Simulation summary

AgMgGd [P-62m] | r2SCAN | K0: 59 GPa
Bi2Pt2Sr [P2_1/m] | r2SCAN+rVV10 | K0: 86 GPa
In2S3 [Cmc21] | r2SCAN+rVV10 | K0: 40 GPa [experiment: In2S3 (I41/amd): bulk modulus = 63 GPa (powder, high-pressure X-ray diffraction)]
CrFe2NaOF8 [Pnma] | r2SCAN+U | K0: 48 GPa
Al2CaGeO6 [P2_1/c] | r2SCAN | K0: 142 GPa
BaGeSi [P2_13] | r2SCAN | K0: 51 GPa
TiO2 [C2/c] | r2SCAN | K0: 30 GPa [experiment: TiO2 (phase not stated): bulk modulus = 215 GPa]
V2WPd12 [I4/m] | PET-OMat-S (machine-learned potential) | K0: 184 GPa